Computed values

Q: What does r2SCAN give for chalcopyrite copper aluminium disulphide(110) (top layer CuAlS2, then CuAlS2, from the bulk band edges)?
A: The surface electron affinity is 3.32 eV.

Task: estimate the HSE06 result for SrCaLaBiO6(010) [Pc, No. 7] (top layer O, then O and SrO, from the bulk band edges).
Answer: surface electron affinity 3.04 eV

Task: estimate the r2SCAN result for monoclinic hafnium molybdate(110) [C2/c, No. 15] (top layer O, then a half layer of Mo, O, O, 2 O and MoO, from the bulk band edges).
Answer: surface electron affinity 6.59 eV

Q: What does PBEsol give for scandium sesquitelluride(010) [P2_1/m, No. 11] (8.1 Å film)?
A: The surface electron affinity is 4.48 eV.

Task: estimate the r2SCAN+rVV10 result for the (013) surface of DySI [Pmmn] (ending in I over S and Dy, from the bulk band edges) (remark: 4f levels left out).
Answer: surface electron affinity 3.78 eV

Task: estimate the HSE06 result for huntite-type yttrium gallium borate(01-12) (top layer O, then YBO (out of YGaB2O2) and O, from the bulk band edges).
Answer: surface electron affinity 1.52 eV

Q: What does r2SCAN give for NiCoCr4S8(310) [F-43m, No. 216] (top layer a half layer of Cr2S4, then 2 S, from the bulk band edges)?
A: The surface electron affinity is 5.55 eV.

Q: What does r2SCAN give for stannic selenite(10-2) [P2_1/c, No. 14] (top layer O, then O and O, from the bulk band edges)?
A: The surface electron affinity is 4.92 eV.

Task: estimate the r2SCAN+rVV10 result for molybdenum(IV) telluride(0001) [P-6m2, No. 187] (top layer Te, then Mo, Te, Te, Mo, Te and Te, from the bulk band edges).
Answer: surface electron affinity 4.03 eV
As measured, MoTe2 (P63/mmc) has a surface electron affinity of 4.14 eV (film, 5.6 nm, UPS valence edge combined with the Tauc gap).

Q: What does HSE06 give for ErPS(101) [Pnma, No. 62] (top layer Er, then Er and S, from the bulk band edges) (remark: 4f levels left out)?
A: The surface electron affinity is 3.67 eV.

Task: estimate the HSE06 result for the (11-20) surface of Ba3Ir(CN)3 [P63/m] (ending in N (out of BaN) over Ba, N, C, Ba (out of BaN) and BaCN, from the bulk band edges).
Answer: surface electron affinity 1.10 eV

Q: What does r2SCAN give for the (001) surface of NaY(PO4)F [C2/m] (ending in half a plane of Na2O2 over PO, from the bulk band edges)?
A: The surface electron affinity is 0.49 eV.

Q: What does r2SCAN+rVV10 give for the (010) surface of Sb2SeS2 [Pnma] (ending in Sb2SeS2 over Sb2SeS2, from the bulk band edges)?
A: The surface electron affinity is 4.06 eV.

Q: What does r2SCAN give for double perovskite tricalcium tellurate(001) (top layer O, then O and CaTe, from the bulk band edges)?
A: The surface electron affinity is 1.90 eV.

Q: What does r2SCAN+rVV10 give for ZnInGaTeSe3(001) [P1, No. 1] (top layer a half layer of Te, then Ga, from the bulk band edges)?
A: The surface electron affinity is 4.33 eV.

Q: What does LDA give for Tl2ZnSiTe4(100) [I-42m, No. 121] (4.2 Å film)?
A: The surface electron affinity is 4.65 eV.

Q: What does HSE06 give for strontium monofluorophosphate(102) [P2_1/c, No. 14] (top layer F (out of SrPO2F), then SrPO2 (out of SrPO2F) and O, from the bulk band edges)?
A: The surface electron affinity is 0.68 eV.

Q: What does PBEsol give for 2H delafossite copper aluminum dioxide(10-10) (9.9 Å film)?
A: The surface electron affinity is 3.41 eV.

Task: estimate the r2SCAN result for the (10-14) surface of rhombohedral LaAlO3 [R-3c] (ending in O over LaAlO, from the bulk band edges).
Answer: surface electron affinity 2.39 eV

Task: estimate the HSE06 result for the (110) surface of In3GaSb4 [I-42m] (ending in InGaSb2 over Sb, from the bulk band edges).
Answer: surface electron affinity 4.41 eV

Task: estimate the r2SCAN+rVV10 result for Cu2Al2Te3Se(001) [C2, No. 5] (top layer Cu, then Te, from the bulk band edges).
Answer: surface electron affinity 3.51 eV

Task: estimate the rev-vdW-DF2 result for an ultrathin sheet of Sn4PtS10 [C2/m, No. 12] (1 layer).
Answer: surface electron affinity 5.17 eV

Task: estimate the HSE06 result for the (100) surface of BaIn2P2 [P21/m] (ending in In over P, from the bulk band edges).
Answer: surface electron affinity 3.69 eV

Q: What does HSE06 give for the (001) surface plane of CsVO2(SeO3) [P2_1, No. 4] (top layer O, then Se and Cs, from the bulk band edges)?
A: The surface electron affinity is 2.57 eV.